Values from experiment

| compound | unit cell volume [Å³], experimental |
|---|---|
| PuPd (Pnma, Z = 4, diffraction) | 181.3 |
| Na2MnGaF7 (P3121, 66 atoms per cell, diffraction) | 858.2 |
| C6H5N3 (P21/m, Z = 2, 120 K, diffraction) | 288.8 |
| NaMgF3 (Pnma, Z = 4, 100 K, diffraction) | 223.2 |
| TbB4 (P4/mbm, Z = 4, 295 K, synchrotron powder XRD) | 204.2 |
| Fe3C (Pnma, Z = 4, 180 K, diffraction) | 154.8 |
| Hf3Ir5B2 (P4/mbm, Z = 2, single crystal, single-crystal X-ray diffraction) | 283.8 |
| BaBe2ZnB2(O3F)2 (P-3, 14 atoms per cell, 293 K, X-ray diffraction) | 141.2 |
| Zr3Pb (A15, Pm-3n, Z = 2) | 181.3 |
| NiSb (NiAs type, P63/mmc, Z = 2, composition may deviate from nominal) | 67.92 |
| Te2Mo (P63/mmc, Z = 2, single crystal, 100 K, single-crystal X-ray diffraction) | 149.3 |
| NaY(WO4)2 (alloy, I-4, 24 atoms per cell, 295 K, powder X-ray diffraction) | 304.7 |